Computed values

When tetragonal Hf4FeP (P4/mcc) is calculated with r2SCAN meta-GGA, the shear modulus is 56.8 GPa, the Young modulus is 150 GPa, the lateral contraction ratio ν is 0.32, the theoretical density is 12.3 g cm⁻³, the bulk modulus under hydrostatic loading is 137 GPa and the A^U is 0.10.
In experiments on FeVO4 (phase not stated), the density is 3.65 g/cm³ (crystalline phase). In experiments on FeVO4 (P2/c), the bulk modulus is 174 GPa (high-pressure powder XRD). We ran r2SCAN+U+rVV10 on triclinic ferric vanadate (P-1) and found that its shear modulus is 49.9 GPa, its Young modulus is 127 GPa, its lateral contraction ratio ν is 0.27, its theoretical density is 4.06 g cm⁻³, its bulk modulus under hydrostatic loading is 86.2 GPa and its A^U is 0.62.
When C4H6N4O (P21/c) is calculated with r2SCAN+rVV10, the shear modulus is 9.0 GPa, the Young modulus is 23.8 GPa, the lateral contraction ratio ν is 0.31, the theoretical density is 1.51 g cm⁻³, the bulk modulus under hydrostatic loading is 20.3 GPa and the A^U is 2.0.
When cubic Ru2ZrSi (Fm-3m) is calculated with r2SCAN meta-GGA, the shear modulus is 113 GPa, the Young modulus is 292 GPa, the lateral contraction ratio ν is 0.29, the theoretical density is 9.06 g cm⁻³, the bulk modulus under hydrostatic loading is 236 GPa and the A^U is 0.19.
When monoclinic RhPd2Bi4 (C2/m) is calculated with r2SCAN meta-GGA, the shear modulus is 29.5 GPa, the Young modulus is 79.0 GPa, the lateral contraction ratio ν is 0.34, the theoretical density is 11.4 g cm⁻³, the bulk modulus under hydrostatic loading is 82.9 GPa and the A^U is 1.1.
When BaCu8As4 (I4/m) is calculated with r2SCAN meta-GGA, the shear modulus is 33.2 GPa, the Young modulus is 88.2 GPa, the lateral contraction ratio ν is 0.33, the theoretical density is 7.33 g cm⁻³, the bulk modulus under hydrostatic loading is 86.2 GPa and the A^U is 0.76.
We ran r2SCAN meta-GGA on tetragonal Mn3Co (P4/mmm) and found that its shear modulus is 78.1 GPa, its Young modulus is 189 GPa, its lateral contraction ratio ν is 0.21, its theoretical density is 7.10 g cm⁻³, its bulk modulus under hydrostatic loading is 109 GPa and its A^U is 0.90.
When alpha-Zr5Si4 is calculated with r2SCAN meta-GGA, the shear modulus is 89 GPa and the Young modulus is 220 GPa.
When tetragonal PdCuAsO (P4/nmm) is calculated with r2SCAN meta-GGA, the shear modulus is 18.2 GPa, the Young modulus is 50.6 GPa, the lateral contraction ratio ν is 0.39, the theoretical density is 6.52 g cm⁻³, the bulk modulus under hydrostatic loading is 68.7 GPa and the A^U is 4.4.
When orthorhombic CdAlSbTe (Pmn2_1) is calculated with r2SCAN+rVV10, the shear modulus is 21 GPa and the Young modulus is 55 GPa.
We ran r2SCAN meta-GGA on PtAu2Sn8 (C2/m) and found that its shear modulus is 16.4 GPa, its Young modulus is 45.3 GPa, its lateral contraction ratio ν is 0.38, its theoretical density is 9.22 g cm⁻³, its bulk modulus under hydrostatic loading is 59.6 GPa and its A^U is 4.9.
When triclinic Sr3Co2RuO9 (P1) is calculated with r2SCAN+U, the shear modulus is 59.0 GPa, the Young modulus is 156 GPa, the lateral contraction ratio ν is 0.33, the theoretical density is 5.80 g cm⁻³, the bulk modulus under hydrostatic loading is 148 GPa and the A^U is 1.1.